With DFT-PBEsol, we obtain for ZnCoMn<sub>2</sub> (P4mm, #99) (-0.75% biaxial strain in the (100) plane) (remark: doubtful) an atomic volume of 11.3 Å3/atom. Calculations on CoFeMn<sub>2</sub> (Amm2, #38) (-0.5% biaxial strain in the (001) plane) with DFT-r2SCAN yield an atomic volume of 10.1 Å3/atom. Calculations on YCaTeSe (R3m, #160) with r2SCAN+rVV10 yield an atomic volume of 27.2 Å3/atom. Calculations on CoRh (P4/mmm, #123) with PET-OMat-S (machine-learned potential) yield an atomic volume of 12.3 Å3/atom. Calculations on GaRbCs<sub>2</sub>OS<sub>2</sub> (P2<sub>1</sub>/c, #14) with DFT-r2SCAN yield an atomic volume of 31.4 Å3/atom. Calculations on Ir<sub>7</sub>Co<sub>5</sub> (Cmmm, #65) with DFT-HSE06 (remark: doubtful: the cell isn't fully relaxed) yield an atomic volume of 13.5 Å3/atom. Experiment gives Al (Fm-3m) at ambient pressure a volume of 16.41 Å³/atom (diffraction). With DFT-r2SCAN, we obtain for Al (R-3m, #166) (at 5 GPa) an atomic volume of 15.2 Å3/atom. Calculations on RbC<sub>9</sub> (P6/mmm, #191) with DFT-r2SCAN yield an atomic volume of 13.8 Å3/atom. With DFT-r2SCAN, we obtain for FePtAu2 (P4mm) an atomic volume of 15.8 Å3/atom. Calculations on Cd2Zn2S3Se (R3m) with PET-MAD-S 1.6+D3(BJ) (machine-learned potential) yield an atomic volume of 22.8 Å3/atom. With r2SCAN+rVV10, we obtain for the random-alloy phase of ZrTe<sub>1.481</sub>S<sub>0.519</sub> (P-3m1, #164) an atomic volume of 29.5 Å3/atom. With HISS, we obtain for RhTeS<sub>2</sub> (C2/m, #12) (+1.6% biaxial strain in the (001) plane) an atomic volume of 21.2 Å3/atom. With r2SCAN+U, we obtain for CsYPuBr6 (P-31c) an atomic volume of 44.0 Å3/atom. With r2SCAN+U, we obtain for weberite GaCuNa<sub>2</sub>F<sub>7</sub> an atomic volume of 12.2 Å3/atom. Calculations on Y<sub>2</sub>TeS<sub>2</sub> (Immm, #71) with r2SCAN+rVV10 yield an atomic volume of 29.9 Å3/atom. Calculations on Zr<sub>5</sub>N<sub>4</sub> (R-3m, #166) with DFT-PBEsol yield an atomic volume of 13.1 Å3/atom. Measurements on P2O5 (Pnma) find a volume of 11.69 Å³/atom (diffraction). With DFT-r2SCAN, we obtain for P<sub>2</sub>O<sub>5</sub> (C2/c, #15) an atomic volume of 9.4 Å3/atom. Calculations on VCo<sub>2</sub>Ge (Fm-3m, #225) with DFT-r2SCAN yield an atomic volume of 11.7 Å3/atom. Calculations on ZrCaSb (P4/nmm, #129) with DFT-r2SCAN yield an atomic volume of 26.8 Å3/atom. With DFT-r2SCAN, we obtain for In<sub>3</sub>PtRh<sub>2</sub>Y<sub>3</sub> (P-62m, #189) an atomic volume of 21.4 Å3/atom. With DFT-r2SCAN, we obtain for SnCaS<sub>2</sub> (P2<sub>1</sub>/c, #14) an atomic volume of 24.3 Å3/atom. With DFT-PBEsol, we obtain for HfFe4Zr (F-43m) (+2% uniaxial strain along [001]) an atomic volume of 13.7 Å3/atom. Calculations on AlCaLiN<sub>2</sub> (P2<sub>1</sub>/c, #14) with DFT-r2SCAN yield an atomic volume of 11.4 Å3/atom. Calculations on Ba5Mg19Si12 (P-62m) with DFT-r2SCAN yield an atomic volume of 23.1 Å3/atom. With DFT-PBEsol, we obtain for MgBa<sub>3</sub>Ge<sub>2</sub> (Ibam, #72) an atomic volume of 33.6 Å3/atom. With DFT-r2SCAN, we obtain for Pt<sub>2</sub>PbSrBa<sub>2</sub>O<sub>6</sub> (Cm, #8) (+0.8% biaxial strain in the (010) plane) an atomic volume of 16.8 Å3/atom. With PET-OMat-S (machine-learned potential), we obtain for VZrCN (R3m) an atomic volume of 10.7 Å3/atom. Calculations on La<sub>7</sub>SbAs<sub>5</sub> (Cmcm, #63) with r2SCAN+rVV10 yield an atomic volume of 31.1 Å3/atom. With r2SCAN+U, we obtain for IrFeO<sub>4</sub> (P2/c, #13) an atomic volume of 10.4 Å3/atom. Calculations on Zn<sub>2</sub>Mg<sub>2</sub>As<sub>3</sub> (C2/m, #12) with DFT-r2SCAN yield an atomic volume of 19.5 Å3/atom. With DFT-PBEsol, we obtain for NbHfC (R3m, #160) an atomic volume of 14.8 Å3/atom. With DFT-r2SCAN, we obtain for FeNbSb half-Heusler an atomic volume of 17.3 Å3/atom.